With r2SCAN meta-GGA, we obtain for M′-type neodymium orthotantalate an atomic volume of 13 Å^3/atom. Experimentally, NdTaO4 (C2/c) has a volume of 13.06 Å³/atom (diffraction).

With RPBE, we obtain for InAlPAs (Pmm2) an atomic volume of 25 Å^3/atom.